Within DFT (r2SCAN), CaIrGe in Pnma is found to have an interband ε_2 at 3 eV of 9.9 and an interband ε_2 at 5 eV of 6.6. NdPdZn in P-62m was studied in DFT (r2SCAN), where its V/N equals 21 Å3/atom. Experimentally, YSi2 (P6/mmm) has a volume of 17.53 Å³/atom (diffraction). tetragonal YSi2 was studied in PET-OMat-S (machine-learned potential), where its V/N equals 19 Å3/atom. Within r2SCAN+rVV10, C20H36NiS8 in P-1 is found to have a theoretical min. direct gap of 0.68 eV. Within DFT (r2SCAN), BiBO3 in R-3c is found to have an electric field gradient (EFG) V_zz at bismuth nuclei of -3.85 ×10²¹ V/m², an EFG asymmetry parameter η at the Bi site of 0.00, a magnitude of the Bi quadrupole coupling constant of 39.3 MHz, a highest-frequency Bi NQR line of 6.55 MHz, an electric field gradient (EFG) V_zz at boron nuclei of 3.06 ×10²¹ V/m² and an EFG asymmetry parameter η at the B site of 0.00. Within PET-OMat-S (machine-learned potential), Y2Pt3NiAl2 in P3m1 is found to have a softest optical mode frequency at q = 0 (negative if unstable) of 63.59 cm⁻¹. the tetragonal AlGaAs2(112) [zincblende (110)]/orthorhombic AlGaN2(100) [wurtzite (11-20)] interface was studied in r2SCAN+rVV10, where its work per unit area to separate the interface into two free surfaces equals 1.34 J m⁻², its shortest nearest-neighbor distance across the interface equals 1.88 Å and its interface dipole potential equals 0.11 eV. The (310) face of Mo2Be in I4/mcm was studied in DFT (r2SCAN), where its specific surface energy equals 3.1 J m⁻². Zr3Co3Ga in Cmcm was studied in DFT (r2SCAN), where its bulk modulus B_0 equals 158 GPa. AlTaO4 in I41/a was studied in DFT (r2SCAN), where its vibrational Helmholtz free energy at 50 K equals 83 meV/atom, its vibrational Helmholtz free energy at 100 K equals 82 meV/atom, its vibrational Helmholtz free energy at 200 K equals 76 meV/atom, its vibrational Helmholtz free energy at 298 K equals 64 meV/atom, its vibrational Helmholtz free energy at 600 K equals -6 meV/atom and its vibrational Helmholtz free energy at 1000 K equals -152 meV/atom. LiBiPd2O4 in P4/nmm was studied in perturbation theory (r2SCAN), where its electronic dielectric constant supplied to AMSET equals 8.4. The (001) face of Ra3Fe2ZrTi2Ge2N6 in P4/nmm (no spin) was studied in DFT (r2SCAN), where its specific surface energy equals 0.3 J m⁻².